Task: estimate the r2SCAN+U result for CaLaCrWO6 (space group Pc).
Answer: calculated lowest direct bandgap 1.47 eV and calculated E_gap with SO coupling 1.28 eV

Q: What does HSE06 hybrid DFT give for NdTbO2(CN2) (space group P3m1) (remark: 4f levels left out)?
A: The calculated lowest direct bandgap is 5.06 eV.

Q: What does HSE06 hybrid DFT give for KNbS4 (space group C2/c)?
A: The calculated lowest direct bandgap is 1.62 eV and the calculated E_gap with SO coupling is 1.49 eV.

Task: estimate the GW (G₀W₀@r2SCAN) result for layered perovskite Ti2Ca3O7.
Answer: calculated lowest direct bandgap 4.52 eV, QP weight at the VBM 0.74 and quasiparticle weight at the conduction band minimum 0.75
When it is measured, the band gap is 3.94 eV (single crystal, 300 K, optical absorption).

Q: What does r2SCAN meta-GGA give for cubic V2CuS4 (space group F-43m)?
A: The calculated lowest direct bandgap is 0.21 eV.

Task: estimate the HSE06 hybrid DFT result for NaPmCr2O8 (space group I-4m2) (remark: 4f levels left out).
Answer: calculated lowest direct bandgap 3.58 eV

Q: What does HSE06 hybrid DFT give for hexagonal perovskite Nb4Ba5O15?
A: The calculated lowest direct bandgap is 4.17 eV and the calculated E_gap with SO coupling is 4.13 eV.
In experiments on it, the smallest direct gap is 3.9 eV (powder, diffuse reflectance) and the band gap is 3.59 eV (powder, UV-vis diffuse reflectance).

Task: estimate the HSE06 hybrid DFT result for monoclinic MgCu7Ge8O24 (space group P2/m).
Answer: calculated lowest direct bandgap 3.94 eV